Simulation summary

| Crystal | Symmetry | Case | Theory | Remark | Result | lab value |
|---|---|---|---|---|---|---|
| hexagonal Zr2AlC | P6_3/mmc | on the lattice of Nb2AlC | HSE | without LO-TO splitting | top zone-centre optical mode 690 1/cm | - |
| SnGeS2 | P21/m | - | r2SCAN+rVV10 | - | calculated E_gap 0.95 eV | - |
| orthorhombic Ra3PbS4 | Pmmm | - | r2SCAN+rVV10 | - | energy above hull (E_hull) 32 meV atom⁻¹; cohesive energy E_c 4.41 eV/atom; density 6.31 g/cm3; formation energy with SOC -1.822 eV/atom | - |
| P-6m2 TaN(11-20) on Pbcm CaNb2O4(010) | - | - | r2SCAN+rVV10 | this method failed a lab check: work of separation | separation work 1.41 J/m2 | - |
| orthorhombic LaNiZn2Ga | Imm2 | - | r²SCAN | - | density of states at the Fermi level 0.79 per eV per atom | - |
| amorphous Zr-Co (20 at.% Co, balance Zr) | - | - | r²SCAN | a learned potential made the glass | harmonic lattice specific heat C_V at 100 K 0.215 J/g·K; harmonic lattice specific heat C_V at 150 K 0.254 J/g·K; harmonic lattice specific heat C_V at 200 K 0.270 J/g·K; harmonic lattice specific heat C_V at 250 K 0.278 J/g·K; harmonic lattice specific heat C_V at 300 K 0.283 J/g·K; harmonic lattice specific heat C_V at 400 K 0.288 J/g·K | - |
| tetragonal MgZrPt2Sb2 | I-42d | - | r2SCAN+SOC | The undoped crystal's own electrons and holes change the coefficient by 10 μV/K or more up to 10¹⁹ per cm³ at 600 K and up to 10¹⁹ at 900 K, and the second set's often at heavier doping and lower temperature too. Those values hang on the gap, and on giving electrons and holes the same relaxation time. HSE06 gives these bands a gap of 0.46 eV | number density of carriers of each sign without doping at 300 K 2.5e+16 cm⁻³; number density of carriers of each sign without doping at 600 K 1e+18 cm⁻³; number density of carriers of each sign without doping at 900 K 6.3e+18 cm⁻³ | - |
| cubic LaMgAgIn | F-43m | - | r²SCAN | - | shear modulus 20.3 GPa; modulus of elasticity 54.5 GPa; Poisson ratio 0.34; density 6.42 g/cm3; bulk modulus −V(∂P/∂V) 57.0 GPa; universal anisotropy factor A_U 0.37 | - |
| tetragonal Mg2In8Sn | P4/mmm | - | r²SCAN | - | number of electrons in occupied 5s states per In atom 1.3; In 5s-band center vs. E_F (occupied states) -4.96 eV; number of electrons in occupied 5p states per In atom 2.0; In 5p-band center vs. E_F (occupied states) -3.46 eV; number of electrons in occupied 5s states per Sn atom 1.5; Sn 5s-band center vs. E_F (occupied states) -6.72 eV | - |
| trigonal Zn4MnS5 | P3m1 | - | r²SCAN | - | volume 20.0 A^3/atom | - |
| triclinic C8H8Cl2N4 | P-1 | - | r2SCAN+rVV10 | - | volume 10.3 A^3/atom | volume = 10.74 Å³/atom (120 K, diffraction) |
| trigonal V2CrS4Se2 | P3m1 | +2.25% biaxial strain in the (0001) plane, other dimensions held | r2SCAN-L | - | N(E) within ~0.2 eV of E_F 0.455 states/eV per atom; electron spin polarization in an energy window around E_F -1.11 %; largest local magnetic moment (spin contribution) 2.195 μB | - |
| tetragonal Zn3Al2 | I4/mmm | - | LDA | - | N(E) within ~0.2 eV of E_F 0.274 states/eV per atom | - |
| monoclinic bismuth selenite (Bi2(SeO3)3) | P2_1/c | n-type carriers | r2SCAN+SOC | - | S at carrier concentration 1e+18 cm⁻³ and T = 300 K -626 uV/K; S at carrier concentration 1e+19 cm⁻³ and T = 300 K -427 uV/K; S at carrier concentration 1e+20 cm⁻³ and T = 300 K -228 uV/K; S at carrier concentration 1e+21 cm⁻³ and T = 300 K -25 uV/K | - |
| cubic BaCaRuAlO6 | F-43m | - | MVS | not the ground state | net spin moment 0.30 Bohr magnetons per atom | - |
| orthorhombic PHF2 | P2_12_12_1 | - | HSE | - | calculated E_gap 4.31 eV | - |
| C12H16BN6NaS3 | P-1 | - | r2SCAN+SOC | - | hole-band spin splitting 0.00 meV; spin-splitting parameter α of the valence band 0.00 eV Å; SOC-induced conduction-band spin splitting 0.00 meV; conduction-band spin-splitting coefficient α 0.00 eV Å | - |
| orthorhombic MgPd2 | Pnma | - | r2SCAN+DMFT at 600 K with a fixed double counting | - | relative DMFT spectral weight of the magnetic ions at the poorer gap edge (taken as 0 for no gap or a gap set by a wide band) 0.00 % | - |
| orthorhombic CaV4O6 (1 3 0) surface | Cmcm | outermost layer half a plane of CaO, subsurface O | r²SCAN | - | specific surface energy 1.17 J/m2 | - |
| Cu3SbS4 | P-43m | - | r²SCAN | - | N(E) within ~0.2 eV of E_F 0.221 states/eV per atom | - |
| cubic magnesium orthogermanate (Mg2GeO4) | Fd-3m | at 6 GPa | HSE06@PBE | - | calculated E_gap 5.40 eV | Mg2GeO4 (spinel, Fd-3m): optical gap = 5.1 eV (film, spectroscopic ellipsometry) |
| CrSb3S8 | R-3m | - | r2SCAN+rVV10 | - | K_0 38 GPa | - |
| 9R-zinc sulfide | - | - | GGA-PBEsol | - | volume 19.2 A^3/atom | ZnS (16-layer polytype, P63mc): volume = 19.78 Å³/atom (diffraction) |
| trigonal AgCu(BF4)2 | P-3m1 | n-type carriers | HSE06+SOC | - | S at carrier concentration 1e+18 cm⁻³ and T = 900 K -587 uV/K; S at carrier concentration 1e+19 cm⁻³ and T = 900 K -389 uV/K; S at carrier concentration 1e+20 cm⁻³ and T = 900 K -200 uV/K; S at carrier concentration 1e+21 cm⁻³ and T = 900 K -60 uV/K | - |